Crystal	Space group	Case	Functional	Remark	Result	lab value
trigonal CoTc2O8	P-3m1, no. 164	-	r2SCAN+U+rVV10	-	formation energy relative to the convex hull 0.0 meV per atom; density 3.84 g/cm^3	-
monoclinic K2LiPaS4	P2/m, no. 10	-	HSE06	-	theoretical electronic band gap 2.88 eV	-
hexagonal Zr5Ta	P-62m, no. 189	-	r²SCAN	-	theoretical electronic band gap 0.00 eV	-
Cmcm ZrSi2(010) on F-43m CdTe(110)	-	-	r2SCAN+rVV10	this method failed a lab check: work of separation	work of separation W_sep 1.40 J/m^2	-
Li2CdPuCl8	P2/m	-	r2SCAN+U	-	magnetic moment per atom 0.33 Bohr magnetons per atom	-
monoclinic Y3Au4Zn7	C2/m, no. 12	-	r²SCAN	-	optical dielectric constant (real part, 633 nm) -11; dielectric loss factor ε″ at 633 nm wavelength 17	-
orthorhombic NdCoGa	Pnma, no. 62	-	r²SCAN	-	partial DOS of Nd 5d states at EF per eV and Nd atom 0.55; partial DOS of Co 3d states at EF per eV and Co atom 0.50; partial DOS of Ga 4s states at EF per eV and Ga atom 0.016; partial DOS of Ga 4p states at EF per eV and Ga atom 0.40	-
triclinic BiFe2Si2O9	P1, no. 1	-	r2SCAN+U+rVV10	-	K0 68 GPa	-
orthorhombic LiCrUS4	Imma, no. 74	-	r²SCAN	-	Cr-projected spin moment magnitude from a calculation with spin-orbit coupling 2.84 Bohr magnetons; U-projected spin moment magnitude from a calculation with spin-orbit coupling 1.81 Bohr magnetons; total spin magnetization with SOC 4.91 μB per formula unit	-
hexagonal Ca2PdAuP2	P-6m2, no. 187	-	PBEsol	-	lowest q = 0 optical phonon frequency ν_opt (minus sign if imaginary) 65.36 1/cm; ab-plane electron-phonon resistivity at 300 K 10.61 μΩ-cm; electron-phonon mass enhancement parameter λ 0.250; average distance an electron travels between collisions at 300 K 14.93 nm	-
Ra2MnThO6	Fm-3m	-	r2SCAN+U	-	formation energy relative to the convex hull 40 meV per atom; density 9.08 g/cm^3; spin-orbit-corrected formation energy per atom -3.040 eV/atom	-
orthorhombic ScIrSi	Pnma, no. 62	-	r²SCAN	-	cell volume per atom 15.9 Å³/atom	-
amorphous aluminum germanium oxide (Ge/(Al+Ge) = 0.2)	-	-	r2SCAN+rVV10	a learned potential made the glass; this method failed its lab check; its conductivities tend to be low	thermal conductivity at 300 K from Allen-Feldman theory 1.27 W/m·K; thermal diffusivity (300 K) 0.515 mm²/s	-
AcPaPt2Ge2	P-3m1	-	r²SCAN	-	density of states at the Fermi level with spin-orbit coupling 0.19 per eV per atom	-
amorphous Mo–Ni–W alloy (46 at.% Mo, 27 at.% Ni and 27 at.% W)	-	-	r²SCAN	a learned potential made the glass	density 12.5 g/cm^3	-
orthorhombic Pd4AgB	Immm, no. 71	-	r²SCAN	-	ε2^inter(3 eV) 9.7; ε2^inter(5 eV) 4.7	-
orthorhombic YCoAl2	Cmcm, no. 63	-	r²SCAN	-	Y 4d electron count per atom (filled states) 2.1; barycentre of the filled part of the Y 4d band referenced to the Fermi energy -2.16 eV; Co 3d electron count per atom (filled states) 8.1; barycentre of the filled part of the Co 3d band referenced to the Fermi energy -1.41 eV; Al 3p electron count per atom (filled states) 2.3; barycentre of the filled part of the Al 3p band referenced to the Fermi energy -2.79 eV	-
rhombohedral tantalum diselenide (TaSe2)	R-3m, no. 166	freestanding sheet, N = 3 layers	rVV10	-	cleavage energy 0.48 J/m^2	-
cubic VMo2Cr	F-43m, no. 216	-	r²SCAN	-	optical dielectric constant (real part, 633 nm) 0.34; dielectric loss factor ε″ at 633 nm wavelength 37	-
orthorhombic K6FeCl8	Immm, no. 71	-	r2SCAN+U+rVV10	-	spacing between the uppermost valence band and the next one of like spin 1.45 eV; energy offset to the valence-band maximum of the other spin channel 0.86 eV	-
monoclinic ThSe2Cl2	C2/m, no. 12	-	r2SCAN+rVV10	doubtful	harmonic mean of the directional hole effective masses 1.171 mₑ	-
MoF3	R-3c	(01-12) surface, ending in half a plane of F over F and Mo, from the bulk band edges	HSE06	-	CBM depth below vacuum 2.94 eV	-
orthorhombic Ca6AgZn5	Cmmm, no. 65	-	r²SCAN	-	optical dielectric constant (real part, 633 nm) -3.1; dielectric loss factor ε″ at 633 nm wavelength 5.3	-
hexagonal BaAu2	P6/mmm, no. 191	-	r2SCAN+SOC	-	cell volume per atom 28.2 Å³/atom	volume = 27.44 Å³/atom (diffraction)